{"formula": "LiCu2Si", "sg": "Fm-3m", "xc": "DFT-PBEsol", "cell volume per atom [A^3/atom]": 11.5, "expt.": "volume 12.04 Å³/atom (diffraction)"}
{"formula": "AgHgSbS3", "sg": "Cmc2_1", "xc": "DFT-r2SCAN", "computed band gap E_g [eV]": 1.10}
{"formula": "K2HfS2F2", "sg": "C2/m", "xc": "r2SCAN+rVV10", "cell volume per atom [A^3/atom]": 20.8}
{"formula": "Gd4C2H2Se", "sg": "R3m", "xc": "DFT-r2SCAN", "ρ [g/cm3]": 8.04, "energy above the convex hull of competing phases [meV per atom]": 66, "cohesive energy (E_coh) [eV/atom]": 5.12}
{"formula": "δ′-NbN", "sg": "P63/mmc", "case": "+2% biaxial strain in the (0001) plane", "xc": "DFT-r2SCAN", "cell volume per atom [A^3/atom]": 11.0, "expt.": "unstrained NbN (P63/mmc): volume 10.55 Å³/atom (diffraction)"}
{"formula": "LiSr2Rh", "sg": "Fm-3m", "case": "wavelength: 633, thickness: 10", "xc": "DFT-PBEsol", "reflectance R at λ = 633 nm [%]": 56, "−ε_1/ε_2 at 633 nm": 0.36, "L* value": 79, "redness (a*)": 3, "color coordinate b*": -1, "CIELAB chroma": 3}
{"formula": "CdAlSbTe", "sg": "R3m", "xc": "r2SCAN+rVV10", "ρ [g/cm3]": 5.11, "energy above the convex hull of competing phases [meV per atom]": 15, "cohesive energy (E_coh) [eV/atom]": 2.96}
{"formula": "Lu3(BO3)(CO3)3", "sg": "R3c", "xc": "DFT-r2SCAN", "ρ [g/cm3]": 5.39, "cohesive energy (E_coh) [eV/atom]": 6.62}
{"formula": "MnPdAs", "sg": "P-62m", "xc": "r2SCAN+rVV10", "ΔE_f [eV/atom]": -0.43}
{"formula": "YScInN3", "sg": "I4mm", "xc": "DFT-PBEsol", "remark": "doubtful", "relative permittivity ε_r (electronic contribution, averaged over directions)": 10.70, "κ_l,avg (300 K) [W/m-K]": 6.848, "lattice thermal conductivity κ_⊥ (normal to c) at room temperature [W/m-K]": 8.199, "lattice thermal conductivity κ_L along c at room temperature [W/m-K]": 4.147, "average lattice thermal conductivity of the isotopically pure crystal at room temperature [W/m-K]": 6.851, "n_∞ (orientational average)": 3.271}
{"formula": "alpha-V2O5", "sg": "Pmmn", "xc": "r2SCAN+rVV10", "shear modulus [GPa]": 40, "modulus of elasticity in tension [GPa]": 102}
{"formula": "Li5TaS4Br2", "sg": "Amm2", "xc": "DFT-r2SCAN", "ρ [g/cm3]": 3.27, "energy above the convex hull of competing phases [meV per atom]": 44, "cohesive energy (E_coh) [eV/atom]": 3.99}
{"formula": "Cu3Ge4ReO12", "sg": "R-3", "case": "transition: Curie", "xc": "r2SCAN linear response", "θ_CW (linear response) [K]": -309, "width of the magnon spectrum calculated by linear response [meV]": 165}
{"formula": "DySe", "sg": "Fm-3m", "xc": "DFT-PBE", "cell volume per atom [A^3/atom]": 23.8}
{"formula": "W2Ge3", "sg": "I4/mmm", "xc": "LAK", "computed band gap E_g [eV]": 0.00}
{"formula": "TiCuAl4", "sg": "I4/mmm", "xc": "EAM (force field)", "remark": "without LO-TO splitting", "highest Γ-point phonon frequency [1/cm]": 331}
{"formula": "MgAuGa", "sg": "P-62m", "case": "wavelength: 633, thickness: 10", "xc": "DFT-PBEsol", "minimum plasma energy over polarizations [eV]": 5.55, "reflectance R at λ = 633 nm [%]": 66, "−ε_1/ε_2 at 633 nm": 0.51, "L* value": 85, "redness (a*)": 1, "color coordinate b*": -2}
{"formula": "Cd7Se6Br2", "sg": "P-4m2", "xc": "r2SCAN+D4", "computed band gap E_g [eV]": 1.32}
{"formula": "Sn2Ge2HfSi3O16", "sg": "Pmm2", "xc": "DFT-r2SCAN", "remark": "doubtful: the cell and its end members may not have kept one structure", "energy relative to the composition-weighted average of SnGeSi2O8 and SnGeHf2O8 in their Imm2 forms [meV per atom]": 42.78}
{"formula": "L12 CuNi3", "xc": "DFT-PBEsol", "remark": "doubtful", "electronic density of states near the Fermi level (within about 0.2 eV) [states/eV per atom]": 1.171, "DOS spin polarization near E_F [%]": -56.00}
{"formula": "Zr2Al3C4", "sg": "P6_3/mmc", "xc": "DFT-PBE", "ΔE_f [eV/atom]": -0.47}
{"formula": "Sr2Zn2ZrN4", "sg": "R-3m", "xc": "DFT-r2SCAN", "cell volume per atom [A^3/atom]": 13.8}
{"formula": "YSc2Ga2N5", "sg": "Imm2", "xc": "DFT (LDA)", "m_h* (harmonic average over directions) [m₀]": 0.509}
{"formula": "HoZn3", "sg": "Cmcm", "case": "no spin", "xc": "DFT-r2SCAN", "cell volume per atom [A^3/atom]": 18.0, "expt.": "HoZn3 (Pnma): volume 18.45 Å³/atom (diffraction)"}